Calculated properties

Q: What does r2SCAN+U give for cubic Fe<sub>3</sub>ZnSr<sub>4</sub>O<sub>12</sub> [Im-3m, cubic]?
A: The average volume per atom is 11 Å3/atom.

Task: estimate the LDA result for rhombohedral AlCu<sub>2</sub>Ba [R-3m, rhombohedral] (+2.25% uniaxial strain along [0001]).
Answer: average volume per atom 22 Å3/atom

Task: estimate the PET-OMAD-S (machine-learned potential) result for Zr3Pb [P63/mmc].
Answer: average volume per atom 22 Å3/atom

Q: What does r2SCAN give for orthorhombic Pt<sub>14</sub>IrCo [Amm2, orthorhombic]?
A: The average volume per atom is 15 Å3/atom.

Task: estimate the PBEsol result for orthorhombic Hg<sub>4</sub>CdS<sub>2</sub>Se<sub>3</sub> [Imm2, orthorhombic].
Answer: average volume per atom 27 Å3/atom

Task: estimate the r2SCAN result for orthorhombic Ga<sub>5</sub>Ir<sub>2</sub>Sc<sub>5</sub> [Immm, orthorhombic].
Answer: average volume per atom 18 Å3/atom

Q: What does r2SCAN give for Zr3NiIr2Ga2Al [Amm2]?
A: The average volume per atom is 17 Å3/atom.

Q: What does PET-OMAD-S (machine-learned potential) give for monoclinic Cu<sub>5</sub>Ni<sub>2</sub>Al [C2/m, monoclinic]?
A: The average volume per atom is 11 Å3/atom.

Q: What does r2SCAN give for orthorhombic AlNa<sub>3</sub>P<sub>2</sub> [Ibam, orthorhombic]?
A: The average volume per atom is 22 Å3/atom.
When it is measured, the volume is 22.63 Å³/atom (diffraction).

Q: What does AM05 give for 9R copper?
A: The average volume per atom is 11 Å3/atom.
In the lab, Cu (Fm-3m) shows a volume of 11.81 Å³/atom (diffraction).

Q: What does r2SCAN give for orthorhombic InAuPt<sub>2</sub> [Cmmm, orthorhombic]?
A: The average volume per atom is 17 Å3/atom.

Task: estimate the r2SCAN result for orthorhombic VNb<sub>5</sub>S<sub>8</sub> [Pmna, orthorhombic].
Answer: average volume per atom 18 Å3/atom

Task: estimate the r2SCAN result for Ba2Mg3Sn4 [C2/m].
Answer: average volume per atom 31 Å3/atom

Task: estimate the r2SCAN result for MnPd3Al [Cmcm].
Answer: average volume per atom 15 Å3/atom

Q: What does PBEsol give for Si5C [P-6m2] (-3% uniaxial strain along [1-100])?
A: The average volume per atom is 16 Å3/atom.

Q: What does RPBE give for hcp cobalt [P6<sub>3</sub>/mmc, hexagonal]?
A: The average volume per atom is 11 Å3/atom.
In the lab, it shows a volume of 11.07 Å³/atom (diffraction).

Task: estimate the r2SCAN result for Ca2CuGe2Si [Fmmm].
Answer: average volume per atom 21 Å3/atom

Q: What does r2SCAN give for tetragonal trinickel phosphide [P4<sub>2</sub>/n, tetragonal]?
A: The average volume per atom is 11 Å3/atom.
Experiment gives Ni3P (I-4) a volume of 10.98 Å³/atom (diffraction).

Q: What does r2SCAN give for GaTa4Te4Se4 [F-43m]?
A: The average volume per atom is 25 Å3/atom.
Experiment gives it a volume of 24.51 Å³/atom (295 K, diffraction).

Q: What does HSE06+D3(BJ) give for C12H8Br2AuN4 [P-1]?
A: The average volume per atom is 13 Å3/atom.

Task: estimate the r2SCAN result for monoclinic IrLa<sub>3</sub>Ca [C2, monoclinic].
Answer: average volume per atom 35 Å3/atom

Q: What does PBEsol give for AgFe2SbTe4 [Aem2] (-1.2% biaxial strain in the (001) plane)?
A: The average volume per atom is 29 Å3/atom.

Task: estimate the r2SCAN result for monoclinic Ru<sub>2</sub>Pr<sub>5</sub>O<sub>12</sub> [C2/m, monoclinic].
Answer: average volume per atom 15 Å3/atom

Task: estimate the r2SCAN result for tetragonal MgCu<sub>2</sub>GeSe<sub>4</sub> [I-42m, tetragonal].
Answer: average volume per atom 23 Å3/atom